formula, space group, system, experiment, theory, calculated band gap Eg [eV]
AgScSbS4, Imma, -, -, DFT-HSE06, 0.00
trigonal MnPaAsO6, "P-31c, No. 163", -, -, DFT-HSE06, 4.07
monoclinic AlGe (aluminum germanide), "Cm, No. 8", -, -, DFT-HSE06, 0.00
monoclinic Fe-Pt-Ni compound FePtNi10, "C2/m, No. 12", -2.4% uniaxial strain along [010], -, HISS, 0.00
(Lu0.65Bi0.35)2Sn2O7, "Fd-3m, No. 227", random mixed crystal, -, DFT-HSE06, 4.49
post-perovskite NaNiF3, -, -, -, DFT-HSE06, 6.30
orthorhombic Cu3TaS2Te2, "Cmm2, No. 35", -1.5% uniaxial strain along [010], -, HISS+SOC, 2.06
trigonal KCaYCl6 (potassium calcium yttrium chloride), "P-31c, No. 163", -, -, DFT-HSE06, 6.72
orthorhombic NbInSb (niobium indium antimonide), "Fddd, No. 70", -, -, DFT-r2SCAN, 0.00
orthorhombic Na2Co(HPO3)2, "P2_12_12_1, No. 19", -, -, r2SCAN+U, 3.77
TlScCl2F4, C2/m, -, -, TASK, 2.86
orthorhombic La-Ni-Ag compound La11Ni4Ag9, "Cmmm, No. 65", -, -, DFT-r2SCAN, 0.00
triclinic Ba5Ir4VO18 (barium iridium vanadium oxide), "P1, No. 1", -, -, DFT-HSE06, 1.33
Ca3Ga2Ge4O14, C2, -, -, DFT-HSE06, 5.08
Heusler MnCo2Ge, -, -1.5% biaxial strain in the (001) plane, "unstrained MnCo2Ge (L21 Heusler, Fm-3m): band gap = 0 eV (metallic, no gap)", DFT-r2SCAN, 0.00
orthorhombic CaAlGaPo4, "I222, No. 23", -, -, DFT-HSE06, 0.65
monoclinic C3H9ClSn, "P2_1/m, No. 11", at 4 GPa, -, HSE06+D3, 6.33
orthorhombic NaSbO2, "Pca2_1, No. 29", -, -, r2SCAN+rVV10, 3.32
triclinic C9H8N4O2S, "P-1, No. 2", -, -, DFT-HSE06, 2.57
rhombohedral SrNiF6 (strontium nickel fluoride), "R-3, No. 148", -, -, DFT-PBEsol, 1.54
TaW2, Fd-3m, on the lattice of TaV2, -, DFT-PBEsol, 0.00
monoclinic PtTa2Te6 (platinum tantalum telluride), "C2/m, No. 12", at 2 GPa, -, HSE12s, 0.00
Ba5VN5, C2/m, -, -, DFT-HSE06, 0.37
cubic SrNbO3, -, -, -, DFT-HSE06, 0.00